Calculated properties

When α-hafnium nitride bromide (at 300 K) is calculated with r²SCAN+rVV10, the median velocity of phonons carrying heat along the worst-conducting direction is 1.2 km/s and the median lifetime of heat-carrying phonons along the direction of lowest thermal conductivity is 58 ps. When Ag (space group Pmmm) is calculated with r²SCAN+rVV10, the volume per atom is 17 Å3/atom. In the lab, Ag (Fm-3m) shows a volume of 16.87 Å³/atom (diffraction). When V<sub>3</sub>Se<sub>4</sub> (space group C2/m) is calculated with r²SCAN, the interband imaginary permittivity ε″ at 0.5 eV is 5.6, the interband imaginary permittivity ε″ at 0.75 eV is 5.3, the interband imaginary permittivity ε″ at 1 eV is 7.2, the interband imaginary permittivity ε″ at 1.25 eV is 11, the interband imaginary permittivity ε″ at 1.5 eV is 9.9 and the interband imaginary permittivity ε″ at 2 eV is 7.5. When a slab cut parallel to the (11-20) plane of PtCsF<sub>6</sub> (about 8 Å thick (on the ordered crystal's own axes), with Br for the outermost F) is calculated with DFT-LDA, the density of states within about 0.2 eV of the Fermi energy is 0.697 states/eV per atom. When ScNaRbCl<sub>5</sub> (space group C2/c) is calculated with HSE, the computed band gap E<sub>g</sub> is 5.2 eV. When Na<sub>8</sub>Sb<sub>2</sub>S (space group C2/m) is calculated with HSE, the computed band gap E<sub>g</sub> is 1.0 eV. We ran r²SCAN+U on Mn3O2F6 (space group Pc) and found that its shortest Mn–F distance is 1.82 angstrom and its shortest Mn–O distance is 1.86 angstrom. When Cu2Al6O5(BO3)4 (space group Cm) is calculated with HSE, the computed smallest direct gap is 4.14 eV. We ran r²SCAN+rVV10 on a-Al<sub>0.77</sub>La<sub>0.18</sub>Si<sub>0.05</sub>O<sub>1.53</sub> (remark: a learned potential made the glass; this method failed its lab check; its conductivities tend to be low) and found that its harmonic (Allen-Feldman) thermal conductivity at 600 K is 1.26 W m-1 K-1. When GaYCs<sub>2</sub>Br<sub>6</sub> (space group P2<sub>1</sub>/c) is calculated with r²SCAN+rVV10, the computed smallest direct gap is 3.42 eV. We ran r²SCAN on ZrNi4P2 (space group P42/mnm) and found that its formation enthalpy is -0.8 eV/atom. We ran r²SCAN on Cu<sub>2</sub>O<sub>2</sub>F (space group I4/mmm) and found that its net magnetization is 0.0 μ_B/atom. We ran evGW@r²SCAN on Be<sub>2</sub>Pb<sub>2</sub>S<sub>3</sub>Se (space group R3m) and found that its computed E<sub>g</sub> (direct) is 2.786 eV. We ran r²SCAN on Al<sub>5</sub>CuSe<sub>8</sub> (space group C2) (at 300 K) and found that its cubic-to-harmonic force ratio in percent at classical thermal displacements is 18, its percent of heat-carrying phonon scattering due to four-phonon processes is 10 and its percentage of lattice thermal conductivity from wave-like tunnelling is 2. We ran r²SCAN on olivine-type Mg<sub>2</sub>SiSe<sub>4</sub> (at 300 K) and found that its median v<sub>g</sub> of heat-carrying phonons along the κ<sub>max</sub> direction is 1.8 km/s and its median lifetime of heat-carrying phonons along the direction of highest thermal conductivity is 12 ps. When Ca3C3Se (space group Cmmm) is calculated with r²SCAN, the volume per atom is 21 Å3/atom.